Reported measurements

DyNi4Au (MgSnCu4 type, F-43m, Z = 4, X-ray diffraction) by measurement -> unit cell volume 350.7 Å³
SrPbF6 (P42/mcm, 16 atoms per cell, 293 K, powder X-ray diffraction) by measurement -> unit cell volume 243 Å³
C5H6O4 (P-1, 30 atoms per cell, 295 K, diffraction) by measurement -> unit cell volume 298 Å³
ZnH12C2S2N6O6 (Fdd2, 232 atoms per cell, 293 K, diffraction) by measurement -> unit cell volume 2459 Å³
Cr2Ge2Te6 (trigonal, R-3, hexagonal axes, Z = 3) by measurement -> unit cell volume 831 Å³
C20H19NO4S (P1, Z = 1, 153 K, diffraction) by measurement -> unit cell volume 446.5 Å³
CeB6 (D2_1 (CaB6 type), Pm-3m, Z = 1) by measurement -> unit cell volume 70.44 Å³
NiH12Br2O14 (P-3, 29 atoms per cell, diffraction) by measurement -> unit cell volume 291.2 Å³
Er5Ir4Si10 (Sc5Co4Si10 type, P4/mbm, 38 atoms per cell) by measurement -> unit cell volume 661.7 Å³
ScRh3Si7 (R-3c, hexagonal axes, 66 atoms per cell, X-ray diffraction) by measurement -> unit cell volume 960.7 Å³
CsCdC3S3N3 (P21/c, Z = 4, diffraction) by measurement -> unit cell volume 967.6 Å³
Mg2Sn (Fm-3m, 12 atoms per cell, 300 K) by measurement -> unit cell volume 307.5 Å³